First-principles data

Task: estimate the PBEsol result for hcp Cd in P63/mmc (-1.5% uniaxial strain along [11-20]).
Answer: lowest zone-center optical phonon frequency (negative if imaginary) 38.70 cm^-1, total EPC strength λ 0.411 and electron mean free path (EMFP) at 300 K 16.33 nm
In experiments on unstrained Cd (P63/mmc), the electron–phonon coupling constant is 0.38 (by McMillan's formula, inverted McMillan formula from Tc and the Debye temperature).

Q: What does r2SCAN give for Ca1 Ge1 O6 Se1 in P312?
A: The electron effective mass is 0.62 m_e.

Q: What does r2SCAN give for the Pd-Pt-Cu-In compound PdPtCuIn in I4̄m2?
A: The bulk modulus K is 172 GPa.

Q: What does r2SCAN give for the strontium copper oxide Sr₂Cu₃O₅ in Cmmm (600 K)?
A: The frequency at 50% cumulative lattice thermal conductivity is 80 cm^-1 and the frequency at 90% cumulative lattice thermal conductivity is 251 cm^-1.

Q: What does r2SCAN+rVV10 give for the thallium lead protactinium sulfide Tl₃Pb₂PaS₆ in C2/m?
A: The mean atomic volume is 27.5 Å³ per atom.

Q: What does phonons alone in r2SCAN, at 300 K give for the titanium vanadium boride TiV₅B₈ in P4̄m2?
A: The r2SCAN electron mean free path at 300 K is 11.5 nm.

Task: estimate the r2SCAN result for the Rh-Cu compound RhCu in I4₁/amd.
Answer: bulk resistivity at room temperature 23.5 micro-ohm cm

Q: What does HSE06 + SOC give for hole carriers in strontium tin telluride Sr₄SnTe₅ in I4/mmm?
A: The maximum power factor divided by relaxation time at 300 K with a Seebeck coefficient magnitude of at least 100 μV/K is 6.9 ×10¹⁰ W/(m K² s) and the maximum power factor divided by relaxation time at 600 K with a Seebeck coefficient magnitude of at least 100 μV/K is 13 ×10¹⁰ W/(m K² s).

Q: What does HSE06 give for the lithium silver indium telluride LiAgIn₂Te₄ in P222₁?
A: The computed E_g^dir is 1.57 eV.

Task: estimate the r2SCAN result for the (100) surface of K4SrU3O12 in Im-3m (ending in half a plane of K4O2 over O).
Answer: K surface-atom displacement along the outward normal, referenced to the slab center -0.06 angstrom and O surface-atom displacement along the outward normal, referenced to the slab center -0.24 angstrom

Task: estimate the r2SCAN result for the gadolinium titanium oxide Gd₂TiO₅ in P2₁/c (600 K).
Answer: κ_lat (a axis) 1.6 W m-1 K-1, lattice contribution to the b-axis thermal conductivity 2.1 W m-1 K-1 and lattice thermal conductivity along [001] 1.7 W m-1 K-1

Q: What does MS-B86bl give for A15 Ti₃Pt?
A: The mean atomic volume is 15.9 Å³ per atom.
In the lab, it shows a volume of 15.91 Å³/atom (diffraction).

Q: What does r2SCAN+rVV10 give for (NH₄)₂C₆O₈N₆ in C2/m?
A: The ⟨V_Bader⟩(C) is 8.4 Å^3, the ⟨V_Bader⟩(H) is 2.5 Å^3, the ⟨V_Bader⟩(O) is 14.8 Å^3 and the ⟨V_Bader⟩(N) is 10.7 Å^3.

Q: What does r2SCAN+SOC give for the Sr-Mg-La compound SrMg₃La₂ in P4/mmm?
A: The mean density of states in a window of roughly ±0.2 eV centred on E_F is 0.871 states/eV per atom.

Task: estimate the r2SCAN+rVV10 result for a-Sb–P–Se (40 at.% Sb, 9 at.% P and 51 at.% Se) (remark: a learned potential made the glass; this method failed its lab check; its conductivities tend to be low).
Answer: k_AF (T = 300 K) 0.175 W m-1 K-1 and coefficient of thermal diffusivity at 300 K 0.132 mm²/s

Task: estimate the r2SCAN+U result for the strontium manganese oxide SrMn₂O₄ in Pbcm.
Answer: DOS effective mass m_d* of the conduction band 2.6 m_e, N_C (300 K) 1.1e+20 per cm³, energy separation to the next conduction band of the same spin 0.02 eV, hole effective mass m_p* 9.6 m_e, m_dh* 16 m_e and effective valence band density of states (300 K) 1.6e+21 per cm³

Q: What does r2SCAN + SOC give for Ra2La2MgTi3O12 in R-3m?
A: The spin-splitting energy ΔE (VB) is 0.00 meV, the valence-band spin-splitting coefficient α is 0.00 eV Å, the conduction-electron spin splitting is 0.00 meV and the conduction-band spin-splitting coefficient α is 0.00 eV Å.

Task: estimate the r2SCAN+D3(BJ) result for alpha-N in Pa-3 (at 2 GPa) (remark: doubtful: the result may have an error that comes from the set-up or the analysis).
Answer: lowest zone-center optical phonon frequency (negative if imaginary) 43.23 cm^-1

Q: What does PBEsol give for the (100) surface of iron sulfide Fe₃S in I4̄ (8.9-Å-thick slab)?
A: The E_surf is 1.56 J/m².

Task: estimate the r2SCAN+rVV10 result for MgBr₂ (magnesium bromide) in P3̄m1.
Answer: average on-site force constant of Mg 78 N/m and average on-site force constant of Br 69 N/m

Q: What does r2SCAN give for the Zr-Fe-Rh compound Zr₈FeRh₃ in C222?
A: The distance between the nearest iron and rhodium atoms is 2.77 angstrom, the smallest rhodium–rhodium separation d_min is 2.77 angstrom, the distance between the nearest zirconium and rhodium atoms is 2.79 angstrom and the distance between the nearest zirconium and iron atoms is 2.80 angstrom.

Task: estimate the r2SCAN result for the calcium magnesium selenide Ca₂MgSe₃ in Immm.
Answer: wavenumber of the most intense infrared band 193 cm^-1, IR intensity of the most intense mode 600 km/mol, ΣI_IR 2158 km/mol and highest polar longitudinal optical phonon frequency 285 cm^-1

Q: What does PBEsol give for Pd8Au2AlIn in P-1?
A: The bulk modulus K is 184 GPa.

Q: What does r2SCAN+rVV10 give for Hg2TcF5 in C2/m?
A: The E_form is -1.78 eV/atom.

Task: estimate the r2SCAN result for ScBiSbInO6 in R3 (at 8 GPa).
Answer: static dielectric constant κ 28.3

Task: estimate the r2SCAN result for the Mo-Rh-Pt compound MoRh₂Pt₆ in P4₂/mnm.
Answer: E_form -0.22 eV/atom

Q: What does r2SCAN give for ordered YGa₂.₅Al₀.₅ in I4/mmm?
A: The modulus of rigidity (G) is 46.9 GPa, the Young's modulus (Y) is 116 GPa, the Poisson ratio is 0.24, the mass per unit volume is 6.01 g/cm3, the bulk modulus is 73.5 GPa and the A_U is 0.01.

Q: What does r2SCAN+rVV10 give for Ni2 Se1 Te2 V1 in P2₁/m?
A: The largest local spin moment inside an integration sphere is 1.21 μB.

Q: What does AMSET without the carriers' screening of phonons (r2SCAN's bands fitted to HSE06's, with spin-orbit coupling) give for MgCdGe2As4 in I-4 (temperature: 900, bands: hse06, carriers: electrons, doping: 19)?
A: The ratio of POP to total scattering rate for electrons in the pristine crystal at T = 900 K is 88 %, the 1/τ_POP (electrons, pure crystal, 900 K) is 21.4 per ps, the σ (AMSET, n_e = 10¹⁹ cm⁻³, T = 900 K) is 540 S/cm and the Seebeck coefficient calculated with AMSET at 900 K and an electron concentration of 10¹⁹ cm⁻³ is -151 uV/K.

Task: estimate the r2SCAN result for the Mg-Zn-Al compound Mg₂ZnAl₂ in P4/mbm.
Answer: avg. Bader charge (Mg) 1.49 e, avg. Bader charge (Zn) -1.55 e and avg. Bader charge (Al) -0.72 e

Q: What does HSE06+D3(BJ) give for the tantalum platinum selenide TaPtSe₄ in P3̄m1 (remark: doubtful: it includes the strain energy of another functional's geometry)?
A: The E_form is -0.62 eV/atom.

Q: What does HSE06 give for Br2 Cl2 Cs2 Pt1 in Pmm2?
A: The computed energy band gap is 3.29 eV.